Simulation summary

compound & symmetry & case & functional & B$_0$ [GPa] & experiment \\
\hline
Sc$_2$MnAgC & P4/mmm & - & PBEsol & 116 & - \\
YZrGe & P4/nmm & - & r2SCAN & 87 & - \\
lithium iron dioxide & Pnma & - & r²SCAN+U & 151 & LiFeO2 (disordered rock salt, Fm-3m): bulk modulus = 152.8 GPa (300 K, synchrotron powder XRD) \\
CaPd$_2$Zn$_9$ & I4$_1$/amd & - & r2SCAN & 95 & - \\
Pt$_2$CuGa & Cmmm & - & r2SCAN & 212 & - \\
Sr$_2$Mg$_3$Si$_4$ & C2/m & - & r2SCAN & 56 & - \\
Y$_3$Ni$_6$Al$_2$ & Im$\bar{3}$m & - & r2SCAN & 110 & - \\
CaHf$_2$Ir$_2$ & I4/mmm & - & r2SCAN & 130 & - \\
SrY$_2$S$_4$ & Cmcm & - & r²SCAN+rVV10 & 69 & - \\
Be$_3$GeAs$_2$Te$_2$ & P$\bar{4}$m2 & - & r2SCAN & 68 & - \\
GaV$_2$O$_4$ & I4$_1$/amd & - & r²SCAN+U & 206 & - \\
La$_2$Cu$_2$Al$_3$Ga$_3$ & C2 & - & PBEsol & 90 & - \\
ScTi2Ru & Immm & - & r2SCAN & 126 & - \\
zirconium orthogermanate & I4$_1$/amd & - & r2SCAN & 212 & ZrGeO4 (I41/a): bulk modulus = 238 GPa (high-pressure angle-dispersive powder X-ray diffraction) \\
Sr$_2$Zn$_5$Ga & Cmcm & - & r2SCAN & 50 & - \\
Y$_6$PtSe$_5$ & C2/m & - & r2SCAN & 66 & - \\
LuNi$_4$Ge & F$\bar{4}$3m & - & PBEsol & 164 & - \\
KZr3F13 & R-3m & - & r²SCAN+rVV10 & 53 & - \\
Tl$_3$Ba$_2$PaS$_6$ & C2/m & - & r²SCAN+rVV10 & 36 & - \\
InBi$_2$Se$_4$ & R$\bar{3}$m & - & rVV10 & 41 & - \\
TlCuZrSe$_2$S & Cmcm & - & r2SCAN & 44 & - \\
Mg$_2$In$_4$Bi$_3$ & P$\bar{1}$ & - & r²SCAN+rVV10 & 39 & - \\
Zr$_3$TiAu$_4$Al$_4$ & C2/m & - & PBEsol & 134 & - \\
Ba$_8$Rh$_2$Pt & C2/m & - & r²SCAN+rVV10 & 13 & - \\
Ti$_2$AlN MAX phase & - & - & r2SCAN & 168 & bulk modulus = 169 GPa (MAX phase) \\
Rb2Ti2Nb5O10 & I4/mmm & - & r2SCAN & 114 & - \\
Nb3VSn2 & Amm2 & - & PBEsol & 163 & - \\
Ti$_5$NbAl$_6$ & Immm & - & r2SCAN & 120 & - \\
Y$_2$CuSe & Cmcm & - & r2SCAN & 77 & - \\
Zr$_2$Sn & P4/nmm & on the lattice of Zr2Ge & PET-MAD-S 1.6 (machine-learned potential) & 155 & - \\
YFeC$_2$ & Amm2 & - & r2SCAN & 153 & - \\
C$_4$H$_4$N$_4$Cl$_2$ & P2$_1$/c & - & r²SCAN+rVV10 & 16 & - \\